Calculated properties

barium hafnium titanium oxide (Ba8HfTi7O24) (space group I4mm, No. 107) was studied in HSE06, where its high-frequency dielectric constant ε∞ equals 4.91, its refr. index equals 2.22, its n_max − n_min equals 0.077, its normal-incidence reflectivity from ε∞ equals 0.143 and its electronic contribution to the polarizability equals 71.0 Å³ per formula unit.
Within r2SCAN and r2SCAN+rVV10, epsilon-InSe (space group P-6m2) is found to have a high-frequency dielectric constant ε∞ of 7.23, an ε_ionic of 2.47, a refr. index of 2.69, a n_max − n_min of 0.066, a normal-incidence reflectivity from ε∞ of 0.209 and an electronic contribution to the polarizability of 9.48 Å³ per formula unit. Experimentally, InSe (layered, R3m) has an electronic permittivity of 7 (along c, reflectivity).
boron nitride (space group P-6m2, No. 187) was studied in HSE06, where its high-frequency dielectric constant ε∞ equals 3.80, its refr. index equals 1.95, its n_max − n_min equals 0.480, its normal-incidence reflectivity from ε∞ equals 0.103 and its electronic contribution to the polarizability equals 2.03 Å³ per formula unit. In experiments on BN (hexagonal layered (hBN), P63/mmc), the size of the birefringence is 0.9 (single crystal, at 250 nm, optically negative, imaging spectroscopic ellipsometry). In experiments on BN (phase not stated), the refractive index is 2.117 (at 589 nm, 4-coordinate polymorph). In experiments on BN (zincblende, F-43m), the electronic permittivity is 4.46 (300 K).
Within r2SCAN and HSE06, Cs4CuK2O8Si2 (space group P42/mnm, No. 136) is found to have a high-frequency dielectric constant ε∞ of 2.76, an ε_ionic of 5.74, a refr. index of 1.66, a n_max − n_min of 0.019, a normal-incidence reflectivity from ε∞ of 0.062 and an electronic contribution to the polarizability of 29.5 Å³ per formula unit.
Within r²SCAN, 18H-silicon carbide is found to have a high-frequency dielectric constant ε∞ of 6.62, an ε_ionic of 3.33, a refr. index of 2.57, a n_max − n_min of 0.046, a normal-incidence reflectivity from ε∞ of 0.194 and an electronic contribution to the polarizability of 3.22 Å³ per formula unit. Measurements on SiC (3C, F-43m) find an electronic permittivity of 6.38 (298 K). Measurements on SiC (phase not stated) find a refractive index of 2.67 (infrared) and a size of the birefringence of 0.043 (single crystal, at 589 nm).
Within HSE06, BaSn2S3 (space group P21/m) is found to have a high-frequency dielectric constant ε∞ of 7.71, a refr. index of 2.78, a n_max − n_min of 0.060, a normal-incidence reflectivity from ε∞ of 0.221 and an electronic contribution to the polarizability of 26.6 Å³ per formula unit.
barium arsenate (space group R-3m, No. 166) was studied in HSE06, where its high-frequency dielectric constant ε∞ equals 3.16, its frequency of the lowest Γ-point optical mode equals 44 cm-1 and its highest Γ-point phonon frequency including LO–TO splitting equals 912 cm-1.
Pb3FeF9·H2O (space group P-1, No. 2) was studied in r2SCAN+U and HSE06, where its high-frequency dielectric constant ε∞ equals 2.97, its ε_ionic equals 24.3, its refr. index equals 1.72, its n_max − n_min equals 0.019, its normal-incidence reflectivity from ε∞ equals 0.071 and its electronic contribution to the polarizability equals 20.3 Å³ per formula unit.
MoF3 (space group Pm-3m) was studied in HSE06, where its high-frequency dielectric constant ε∞ equals 2.43, its refr. index equals 1.56, its n_max − n_min equals 0.000, its normal-incidence reflectivity from ε∞ equals 0.048 and its electronic contribution to the polarizability equals 5.36 Å³ per formula unit.
Within r²SCAN, CaP4 (space group P21/c) is found to have a high-frequency dielectric constant ε∞ of 7.97, an ε_ionic of 3.05, a refr. index of 2.82, a n_max − n_min of 0.467, a normal-incidence reflectivity from ε∞ of 0.227 and an electronic contribution to the polarizability of 19.3 Å³ per formula unit.
silver hexafluoroarsenate (space group P-31c, No. 163) was studied in HSE06, where its high-frequency dielectric constant ε∞ equals 2.12, its refr. index equals 1.46, its n_max − n_min equals 0.017, its normal-incidence reflectivity from ε∞ equals 0.035 and its electronic contribution to the polarizability equals 7.30 Å³ per formula unit.
Within HSE06, silver copper fluoride (AgCuF6) (space group R-3, No. 148) is found to have a high-frequency dielectric constant ε∞ of 5.25, a refr. index of 2.29, a n_max − n_min of 0.144, a normal-incidence reflectivity from ε∞ of 0.154 and an electronic contribution to the polarizability of 14.0 Å³ per formula unit.
Within r2SCANh, wurtz-stannite CdCu2S4Si is found to have a high-frequency dielectric constant ε∞ of 6.15, a frequency of the lowest Γ-point optical mode of 53 cm-1 and a highest Γ-point phonon frequency including LO–TO splitting of 551 cm-1.
gold tantalum fluoride (AuTa2F12) (space group P-1, No. 2) was studied in r2SCAN+rVV10 and HSE06, where its high-frequency dielectric constant ε∞ equals 2.36, its ε_ionic equals 3.22, its refr. index equals 1.54, its n_max − n_min equals 0.074, its normal-incidence reflectivity from ε∞ equals 0.045 and its electronic contribution to the polarizability equals 15.8 Å³ per formula unit.
Cu2GaLaO7Sr2 (space group Ima2, No. 46) was studied in r2SCAN and HSE06, where its high-frequency dielectric constant ε∞ equals 4.22, its ε_ionic equals 9.60, its refr. index equals 2.05, its n_max − n_min equals 0.150, its normal-incidence reflectivity from ε∞ equals 0.119 and its electronic contribution to the polarizability equals 21.7 Å³ per formula unit.
SnH5C2PO3 (space group Cc, No. 9) was studied in HSE06, where its high-frequency dielectric constant ε∞ equals 2.90, its refr. index equals 1.70, its n_max − n_min equals 0.052, its normal-incidence reflectivity from ε∞ equals 0.067 and its electronic contribution to the polarizability equals 12.3 Å³ per formula unit.